DFT results

r²SCAN run on BaAgNiAl5 (space group C2/m), +1.5% uniaxial strain along [010] finished: a-axis lattice constant = 8.333 angstrom, lattice parameter b = 10.37 angstrom, length of lattice vector c = 8.341 angstrom, D_calc = 4.639 g cm⁻³, average distance from each atom to its closest neighbor = 2.570 angstrom, minimum first-shell distance around Ni = 2.318 angstrom
GW (G0W0 from r2SCAN) run on BaPd2S4 (space group P21/m) finished: calculated smallest direct band-gap energy E_g,dir = 1.88 eV, Z_VBM = 0.73, quasiparticle weight at the conduction band minimum = 0.74, calculated E_g (with SOC) = 1.74 eV, calculated minimum direct band gap with spin-orbit coupling = 1.82 eV
r²SCAN run on NbMnCo2 (space group Fm-3m) finished: D_calc = 8.32 g cm⁻³, energy relative to the most stable decomposition products = -70 meV atom⁻¹, cohesive energy (E_coh) = 5.01 eV per atom, D(E_F) = 0.48 per eV per atom
r2SCAN+rVV10 run on Sr3PdBi2 (space group Pnma) finished: shortest Pd–Bi bond length = 2.86 angstrom, shortest Sr–Pd bond length = 3.19 angstrom
r2SCAN+U + spin-orbit coupling run on CoInTeO6 (space group P312), n-type carriers finished: maximum power factor divided by relaxation time at room temperature = 2.4 ×10¹⁰ W/(m K² s), maximum power factor divided by relaxation time at 600 K = 6.9 ×10¹⁰ W/(m K² s), maximum power factor divided by relaxation time at 900 K = 17 ×10¹⁰ W/(m K² s)
r2SCAN+rVV10 run on Sr2MgAg3Bi4 (space group P-4m2) finished: N(E_F) = 0.13 per eV per atom
r2SCAN with HSE06 band edges run on Li4Ca2MgSi2N6 (space group C2/m), V_{Ca} finished: FWHM at room temperature of the luminescence from electron capture by a centre of charge +2 = 0.66 eV
r2SCAN with HSE06 band edges run on ScPt3 on Si(001) (remark: this method failed its lab check) finished: E_c − E_F at the interface = 0.58 eV, E_F − E_v at the interface = 0.54 eV
r2SCAN with HSE06 band edges run on LuBiO3 (space group C2/c), H_{i} finished: ZPL position for hole capture by a center of charge -1 = 2.73 eV, crossing-point barrier for nonradiative multiphonon hole capture by the center in charge state -1 = 0.06 eV
PET-MAD-S 1.6 (machine-learned potential) run on MgY2ScC (space group P4/mmm) finished: compression modulus = 77 GPa
HSE run on KMo2O6F (space group C2/c) finished: calculated bandgap energy = 4.21 eV
r²SCAN run on MgZnIn2 (space group R-3m) finished: CIE L* = 94, CIE 1976 a* coordinate = 0.00, CIELAB b* = -1, metric chroma C*_ab = 1
r²SCAN run on Hf2V3Co (space group R-3m) finished: compression modulus = 175 GPa
r²SCAN run on AgGaSeS (space group Cc) finished: calculated smallest direct band-gap energy E_g,dir = 1.20 eV [observed: AgGaSeS (alloy, I-42d): band gap 2.33 eV (nanostructure, UV-vis absorption edge extrapolation)]
GGA-PBEsol run on MnFePt (space group Imm2) (remark: not the ground state) finished: net spin moment = 1.96 Bohr magnetons per atom
PET-MAD-S 1.6 (machine-learned potential) run on Ba2Zn4AlGaGe2 (space group Amm2), on the lattice of Ba2Zn4AlGaSn2 finished: lowest optical-branch frequency at the BZ center (negative for an imaginary mode) = 37.34 cm^-1
r2SCAN with HSE06 band edges run on Ag2CdO4 (space group I41/a), C on O's site finished: (1+/0) CTL above the VBM = 1.73 eV, (1+/0) CTL below the CBM = 0.43 eV, (0/1-) CTL above the VBM = 1.92 eV, (0/1-) CTL below the CBM = 0.23 eV
HSE run on BaCu2SiS3Se (space group P1), on the lattice of BaCu2GeS3Se finished: calculated lowest direct band-gap energy E_dir = 2.457 eV
r²SCAN run on Ti4CO(101) slab (space group I-4m2) finished: surface energy σ = 2.25 J/m²
r2SCAN+rVV10 run on α-P4S4 (space group C2/c) finished: elastic constant C46 = -0.8 GPa
HSE06 + spin-orbit coupling run on CoAsO4 (space group I41md), n-type carriers finished: maximum PF/τ at room temperature with a Seebeck coefficient of at least 100 μV/K in magnitude = 2.8 ×10¹⁰ W/(m K² s)
r2SCAN+rVV10 run on Cs2AuN3(201) slab (space group P4/mbm) finished: surface energy σ = 0.31 J/m²
r2SCAN + spin-orbit coupling run on AuAsS (space group Pca21) (remark: The undoped crystal's own electrons and holes change the coefficient by 10 μV/K or more up to 10¹⁸ per cm³ at 600 K and up to 10¹⁹ at 900 K, and the second set's often at heavier doping and lower temperature too. Those values hang on the gap, and on giving electrons and holes the same relaxation time. r2SCAN usually makes a gap too narrow. HSE06 gives these bands a gap of 0.84 eV) finished: intrinsic Seebeck coefficient along the c axis at room temperature = -369 uV/K, intrinsic Seebeck coefficient along the c axis at 600 K = -204 uV/K, intrinsic Seebeck coefficient along the c axis at 900 K = -133 uV/K
r2SCAN+rVV10 run on Fr2SiCl6 (space group Fm-3m) finished: mean atoms-in-molecules (AIM) charge on Fr = 0.89 e, mean atoms-in-molecules (AIM) charge on Si = 2.86 e, mean atoms-in-molecules (AIM) charge on Cl = -0.77 e
PET-OMat-S (machine-learned potential) run on La2Co3RuGe4 (space group P-4m2) finished: compression modulus = 106 GPa
r2SCAN+U run on RbLiUBr5 (space group C2/c) finished: effective density of states for holes at room temperature = 7.4e+20 cm⁻³, energy separation to the next valence band of the same spin = 0.00 eV, splitting between the highest spin-up and highest spin-down valence states = 2.39 eV
r²SCAN run on Ti3Fe5 (space group P4/mmm) finished: spontaneous magnetization = 0.83 T, P(E_F) = -20 %
r2SCAN+U run on CaLa2MnO6 (space group R-3) finished: per-atom electron population of the occupied La(5d) states = 1.2, centroid of the occupied La 5d PDOS (E_VBM = 0) = -2.15 eV, per-atom electron population of the occupied La(4f) states = 0.2, centroid of the occupied La 4f PDOS (E_VBM = 0) = -1.36 eV, per-atom electron population of the occupied Mn(3d) states = 4.7, centroid of the occupied Mn 3d PDOS (E_VBM = 0) = -3.39 eV
MACE-MPA-0+D3(BJ) (machine-learned potential) run on Sr2CdI6 (space group P-31m), at 4.5 GPa finished: lowest optical-branch frequency at the BZ center (negative for an imaginary mode) = -29.24 cm^-1
GGA-PBEsol run on K2AgCuTe2 (space group P-6m2), Ba_{K}, 1 in 8 (remark: doubtful) finished: energy of substitution = -0.42 eV
SevenNet-0 (machine-learned potential) run on Fe7Pd (space group Im-3m) finished: compression modulus = 185 GPa
r²SCAN run on SnSb3 (space group R-3m) finished: enthalpy of formation = 0.01 eV per atom